Calculated properties

1. CsSrBr3 (Pnma, No. 62): an estimate of Ce³⁺'s light (r²SCAN+U ΔSCF and a learned potential's force constants) estimated Ce³⁺ Stokes shift 0.12 eV, est. emission FWHM per band (Ce³⁺ doublet, 300 K) 130 meV
2. Ca3PI3 (I4132, No. 214): an estimate of Ce³⁺'s light (r²SCAN+U ΔSCF and a learned potential's force constants) estimated Ce³⁺ Stokes shift 0.17 eV, est. emission FWHM per band (Ce³⁺ doublet, 300 K) 160 meV
3. LaSF (P63/mmc): an estimate of Ce³⁺'s light (PBEsol ΔSCF and a learned potential's force constants) estimated Ce³⁺ Stokes shift 0.22 eV, est. emission FWHM per band (Ce³⁺ doublet, 300 K) 186 meV
4. Cs2RbYH6 (Fm-3m): an estimate of Ce³⁺'s light (r²SCAN+U ΔSCF and a learned potential's force constants) estimated Ce³⁺ Stokes shift 0.24 eV, est. emission FWHM per band (Ce³⁺ doublet, 300 K) 319 meV
5. Lu2Sn2O7 (Fd-3m, No. 227): an estimate of Ce³⁺'s light (PBEsol ΔSCF and a learned potential's force constants) estimated Ce³⁺ Stokes shift 0.38 eV, est. emission FWHM per band (Ce³⁺ doublet, 300 K) 274 meV
6. Sr4CaMgAl4N8 (C2): an estimate of Ce³⁺'s light (PBEsol ΔSCF and a learned potential's force constants) estimated Ce³⁺ Stokes shift 0.25 eV, est. emission FWHM per band (Ce³⁺ doublet, 300 K) 209 meV